Calculated properties

Formula  Space group  expt.  Method  Remark  Result
NiAu4Cu3  Pmmm  -  PBEsol+SOC  -  density of states within about 0.2 eV of the Fermi energy 0.455 states/eV per atom
BiGaSe₃  Ama2, orthorhombic  -  HSE06  -  calculated single-layer band gap 2.20 eV
C22H14N4O4  P-1  -  r2SCAN+rVV10  -  stiffness coefficient c11 24.9 GPa; stiffness coefficient c12 24.6 GPa; stiffness coefficient c13 5.0 GPa; stiffness coefficient c22 30.1 GPa; stiffness coefficient c23 9.0 GPa; stiffness coefficient c33 38.2 GPa
Cd₄Te₃Se  Pmm2, orthorhombic  -  r2SCAN+rVV10 and r2SCAN  -  Raman shift Δν̃ of the most intense peak 96 cm⁻¹; percentage contribution of the strongest mode to the total integrated Raman intensity 20; absolute Raman scattering efficiency of the strongest line 140 ×10⁻⁹ per cm per sr; Raman efficiency (total) 690 ×10⁻⁹ per cm per sr; ⟨ε∞⟩ 7.32
SrCaF4  I41/amd  -  r²SCAN  -  compression modulus 81 GPa
Cr4OF11  P1  -  r2SCAN+U  -  atomic volume 11 Å³ per atom
PaCuGe  P6₃/mmc, hexagonal  -  r²SCAN  -  signed spin polarisation of the current (majority +, minority −) 0.00 %; smallest principal plasma frequency 1.24 eV; largest principal value of the plasma frequency tensor 1.49 eV; resistivity–MFP product 53.1 10⁻¹⁶ Ω m²; (ρλ)_min (best transport axis) 42.3 10⁻¹⁶ Ω m²; resistivity times electron mean free path along the axis where the product is largest 60.8 10⁻¹⁶ Ω m²
SrAuBi  P63mc  -  r2SCAN+rVV10  -  ratio of bulk modulus to shear modulus 1.81; P-wave velocity VP 2.93 km/s; transverse wave speed cT 1.66 km/s; average sound velocity 1.84 km/s; Debye characteristic temperature 178 K; minimum lattice thermal conductivity 0.37 W/(m·K)
YPSe  Pnma, orthorhombic  -  r²SCAN  -  energy above the convex hull 30 meV per atom; E_coh 4.97 eV atom⁻¹; crystal density 5.19 g/cm3
FeGeOS  P2₁2₁2₁, orthorhombic  -  r²SCAN  -  energy above the convex hull 167 meV per atom; E_coh 4.37 eV atom⁻¹; crystal density 4.10 g/cm3
Pd₆Al  R3̄m, rhombohedral  -  r²SCAN  -  volume-normalized absorption cross section of a small nanosphere in water (400–700 nm) 19 μm²/μm³; volume-normalized absorption cross section of a small nanosphere in water (700–1350 nm) 4.4 μm²/μm³
TiO(SO₄)·H₂O  P2₁2₁2₁, orthorhombic  -  r²SCAN  -  vibrational contribution to the free energy at 50 K 134 meV per atom; vibrational contribution to the free energy at 100 K 132 meV per atom; vibrational contribution to the free energy at 200 K 125 meV per atom; vibrational contribution to the free energy at 298 K 112 meV per atom; vibrational contribution to the free energy at 600 K 43 meV per atom; vibrational contribution to the free energy at 1000 K -95 meV per atom
NaIrSe₂  P3̄m1, trigonal  -  DD-r2SCANH with spin-orbit coupling  -  calculated bandgap energy 1.7 eV
Cs₆U₅O₁₂(AsO₄)₄  P1̄, triclinic  -  r2SCAN shifted to the HSE06 gap+SOC  -  index of refraction at 30° to the b-axis for a wavelength of 589 nm 1.76; refractive index at 589 nm at 44° to the c axis 1.78; 589 nm refractive index along an indicatrix axis inclined at 23° to a 1.83
Co2Al  Cmcm  -  r2SCAN+SOC  -  spin contribution to the magnetization 0.97 T
TaAs₂ (101̄) on a Lu₂SiO₅ (201̄) substrate  -  -  r2SCAN+rVV10  this method failed a lab check: work of separation  ideal work of separation 0.76 J/m²
C₉H₉N₅O  P1̄, triclinic  volume = 9.43 Å³/atom (100 K, diffraction)  r2SCAN+rVV10  -  atomic volume 9 Å³ per atom
Y3Au2  P4/mbm  -  r²SCAN  -  L* (CIELAB colour) 83; color coordinate a* -2; b* 8; C* 8
Tb(SO₄)F·H₂O  P2₁/c, monoclinic  -  r²SCAN  -  average electron effective mass 2.30 m_0
CoPS  P2₁/c, monoclinic  -  r²SCAN  -  orientationally averaged effective hole mass (harmonic average) 0.335 m_0; median optical transition energy 3.360 eV; ΔE relative to Pca21 -2.72 meV per atom
LaNi2Rh5B2  Cmmm  -  PBEsol  the magnetic order is undecided  magnetic moment 0.0 μ_B/atom
Ca₂RhSn₆  Amm2, orthorhombic  -  r²SCAN  -  real part of the dielectric constant at a wavelength of 633 nm -2.9; ε″(633 nm) 15
Ti2BiS  R3m  -  r²SCAN  -  Vzz(Bi) -26.2 ×10²¹ V/m²; EFG asymmetry (Bi) 0.00; magnitude of the Bi quadrupole coupling constant 267 MHz; maximum bismuth nuclear quadrupole resonance (NQR) frequency 44.6 MHz; Vzz(S) -1.23 ×10²¹ V/m²; EFG asymmetry (S) 0.00
BaZn₃  Pmmn, orthorhombic  -  r²SCAN  -  interband imaginary permittivity ε″ at 3 eV 12; interband imaginary permittivity ε″ at 5 eV 3.6